Calculated properties

| compound | symmetry | functional | result | experiment |
|---|---|---|---|---|
| Al1 H4 K1 | C2/c | HSE | volume per atom 15.2 Å3/atom | Al1 H4 K1 (I41/a): volume = 15.62 Å³/atom (diffraction) |
| LiCuCoF6 | P42nm | r²SCAN | computed smallest direct gap 0.32 eV | - |